Task: estimate the PET-OMAD-S (machine-learned potential) result for hexagonal diamond Si (uniaxial [11-20] strain of +2.4%, laterally clamped).
Answer: strain energy Es 5.140 meV atom⁻¹ and uniaxial stress σ (positive in tension) 3.400 GPa

Task: estimate the DFT (r2SCAN) result for CaMgSb (I4/mmm).
Answer: ρ 3.87 g/cm³, energy relative to competing phases 10 meV atom⁻¹, energy of cohesion 2.98 eV per atom and Fermi-level density of states 0.20 per eV per atom

When Ni3Si (Pm-3m) is measured, the density is 7.905 g/cm³ (Cu3Au type).
Q: What does DFT (r2SCAN) give for Ni3Si (Pm-3m)?
A: The ρ is 8.15 g/cm³, the energy of cohesion is 5.09 eV per atom and the Fermi-level density of states is 0.51 per eV per atom.

Task: estimate the DFT (r2SCAN) result for sulvanite-type Cu3TaSe4 (P-43m).
Answer: total (electronic + ionic) dielectric constant 6.8

Task: estimate the DFT (LDA) result for KLaS2 (R-3m).
Answer: hole effective mass (harmonic mean over directions) 0.715 mₑ

Task: estimate the DFT (r2SCAN) result for KMn2O6Y (Cmmm).
Answer: highest magnetic moment on any atom 2.36 μB, spontaneous magnetization 0.00 T and energy by which FM order is favored over the best competing order -83 meV per magnetic atom

Task: estimate the DFT (r2SCAN) result for rock-salt CsF.
Answer: hole effective mass (harmonic mean over directions) 1.966 mₑ

Task: estimate the DFT (r2SCAN) result for TlSrPbTaO6 (R3).
Answer: energy relative to competing phases 48 meV atom⁻¹

Measurements on Cu2O (Pn-3m) at ambient pressure find a volume of 12.97 Å³/atom (diffraction).
Task: estimate the rigid-ion Morse (force field) result for cuprite Cu2O (under 12 GPa pressure).
Answer: average volume per atom 12.0 Å³ per atom

Q: What does WC give for an AlAu(001) slab (Pnma) (d_slab = 12.5 Å)?
A: The density of states within about 0.2 eV of the Fermi energy is 0.328 states/eV per atom.

Q: What does PBEsol with the coupling to phonons give for As3Pb (R-3m)?
A: The Sommerfeld coefficient is 3.42 mJ/(mol K²).

Experiment gives unstrained Ga2Y (P6/mmm) a = 4.2, c = 4.1 Å.
Task: estimate the DFT-PBEsol result for Ga2Y (P6/mmm) (-2.25% (11-20) biaxial strain).
Answer: lattice parameter a 4.104 Å, c-axis lattice parameter 3.955 Å, ρ 6.461 g/cm³, mean nearest-neighbour distance 2.602 Å, shortest Ga nearest-neighbour distance 2.373 Å and d_max from Ga to its first coordination shell 2.400 Å